First-principles data

Electron transport in Ca3SeO6 (#148) was studied in HSE06+SOC, where its maximum power factor per unit relaxation time (PF/τ) at 300 K equals 3.5 ×10¹⁰ W/(m K² s), its maximum power factor per unit relaxation time (PF/τ) at 600 K equals 9.6 ×10¹⁰ W/(m K² s) and its maximum power factor per unit relaxation time (PF/τ) at 900 K equals 16 ×10¹⁰ W/(m K² s).

Within DFT-PBEsol, TiSiC2 (#115) (under 5 GPa) (remark: doubtful: two programs disagree under PBEsol) is found to have a c-axis κ_lat at 300 K of 42.30 W/(m·K).

Within hybrid DFT (HSE06), ordered Ba0.5Sr0.5MoO4 (#6) (ε_biax = -0.8% in the (100) plane) is found to have a calculated Eg of 5.68 eV. In experiments on Ba0.5Sr0.5MoO4 (alloy, I41/a), the band gap is 4.71 eV (nanostructure, UV-visible absorption).

Ni2Pd3 (#15) (j: 0.1, double counting: fixed, bands: pbesol, kelvin: 600) was studied in PBEsol+DMFT at 600 K with J = 0.1 eV and a fixed double counting, where its magnetic-ion share of the DMFT DOS at the gap edge where that share is smaller (0 if gapless or if a wide band sets the gap) equals 0.00 %.

Sr2Au4Ge3As (P-4m2) was studied in DFT (r2SCAN), where its free-carrier plasma energy without interband screening equals 4.24 eV, its smallest principal Drude plasma energy ħω_p equals 3.07 eV, its lowest volume plasmon energy Ep equals 12.54 eV, its −ε′/ε″ (633 nm) equals 0.37, its solar absorptance αs (opaque) equals 39 % and its daylight transmittance of a 10 nm film equals 36 %.

Within hybrid DFT (HSE06), a random alloy of BaZr0.5Bi0.5O3 (Pm-3m) is found to have a calculated Eg of 0.78 eV.

Within r2SCAN with HSE06 band edges, a vanadium-on-cadmium antisite defect in brannerite cadmium metavanadate (remark: further charges may be stable) is found to have a full width at half maximum of the emission band at 300 K for electron capture at charge +2 of 0.55 eV.

SrLuCuS3 (Cmcm) was studied in r2SCAN+SOC, where its conductivity-to-relaxation-time ratio (undoped, a direction, 900 K) equals 0.00073 ×10¹⁸ per Ω m s, its b-axis electrical conductivity per relaxation time σ/τ of the undoped material at 900 K equals 0.00029 ×10¹⁸ per Ω m s and its undoped electrical conductivity over relaxation time along the c axis at 900 K equals 0.00032 ×10¹⁸ per Ω m s.

Within DFT (r2SCAN), TiRhSi2 (#62) is found to have a σ_abs/V for a small spherical nanoparticle in water at λ = 400–700 nm of 10 μm²/μm³ and a σ_abs/V for a small spherical nanoparticle in water at λ = 700–1350 nm of 3.5 μm²/μm³.

Within r2SCAN+U, KNpF4 (#65) is found to have a magnetization M of 0.00 μB/atom.

Vac_Ge^0 in La3Ge6N11 (#100) (Ge-rich growth conditions, 4c site at fractional coordinates (0.38, 0.88, 0.06)) was studied in DFT (r2SCAN), where its ΔM_net equals 0.0 μB.

CaZn3Au4 (#123) was studied in hybrid DFT (HSE06), where its volume per atom equals 17.9 Å3/atom.

a (110)-oriented Hf2MnRh surface (#225) (film 4.5 angstroms in thickness) was studied in DFT-PBEsol, where its γ_surf equals 2.17 J/m².

KTlTiO3 (C2/c) was studied in r2SCAN shifted to the HSE06 gap, where its absorption threshold for vertical transitions at α = 1 μm⁻¹ equals 3.99 eV, its calculated energy difference ΔE (absorption onset minus band gap) equals 0.21 eV, its absorption threshold for vertical transitions at α = 10 μm⁻¹ equals 4.11 eV, its 589 nm absorption coefficient due to k-conserving transitions equals 0.00 per μm and its ideal solar cell efficiency η (thickness L = 0.5 μm, direct absorption) equals 0.0 %.

KAlVCl6 (P-31c) was studied in r2SCAN+U+rVV10, where its DOS effective mass md* of the conduction band equals 19 mₑ, its conduction band effective density of states Nc at 300 K equals 2.1e+21 per cm³, its CB1–CB2 separation within the CBM spin channel equals 0.00 eV, its hole mass equals 45 mₑ, its hole density-of-states effective mass equals 21 mₑ and its effective valence band density of states (300 K) equals 2.3e+21 per cm³.

Holes in tetragonal SrHfO3 (I4/mcm) was studied in HSE06+SOC, where its Seebeck coefficient S at T = 900 K and doping concentration 1e+18 cm⁻³ equals 872 uV/K, its Seebeck coefficient S at T = 900 K and doping concentration 1e+19 cm⁻³ equals 673 uV/K, its Seebeck coefficient S at T = 900 K and doping concentration 1e+20 cm⁻³ equals 475 uV/K and its Seebeck coefficient S at T = 900 K and doping concentration 1e+21 cm⁻³ equals 279 uV/K.

Within r2SCAN+rVV10, KZnScTe3 (Cmcm) is found to have a mass per unit volume of 4.85 g cm⁻³, an E_hull (compound itself excluded from the hull) of 7 meV/atom and a crystal binding energy relative to isolated atoms of 3.55 eV atom⁻¹.

Within r2SCAN+U, NiTiF6 (#148) is found to have an energy above hull (E_hull) of 0.0 meV/atom and a mass per unit volume of 3.63 g cm⁻³.

Nb3CrMn2 (#123) was studied in DFT (r2SCAN), where its avg. Bader charge (Nb) equals 0.60 e, its avg. Bader charge (Cr) equals -0.34 e and its avg. Bader charge (Mn) equals -0.74 e.

Within DFT (r2SCAN), Ti2MoPd (#123) is found to have a volume per atom of 15.6 Å3/atom.

CuCoSe2 (#115) (at the lattice parameters of MnCoSe2) was studied in optB88-vdW, where its density of states within about 0.2 eV of the Fermi energy equals 1.104 states/eV per atom, its mean carrier speed at the Fermi energy equals 2.283 10⁵ m/s, its spin polarization around the Fermi energy equals -35.98 % and its maximum local spin moment equals 1.697 μB.

amorphous B19.4Zr9.5Y9.1O61.9 was studied in r2SCAN with HSE06's shift (remark: a learned potential made the glass), where its calculated Tauc band gap equals 5.720 eV and its optical constant n at 633 nm equals 1.861.

palladium thiophosphate (#164) (temp. 300 K) was studied in r2SCAN+rVV10, where its median mean free path (MFP) of heat-conducting phonons equals 37 nm, its median speed of heat-carrying phonons equals 1.6 km s⁻¹ and its thermal-conductivity-weighted median phonon lifetime equals 20 ps.

diniobium nitride (#58) was studied in DFT (r2SCAN), where its average interband contribution to Im(ε) in the 800–2500 nm range equals 30.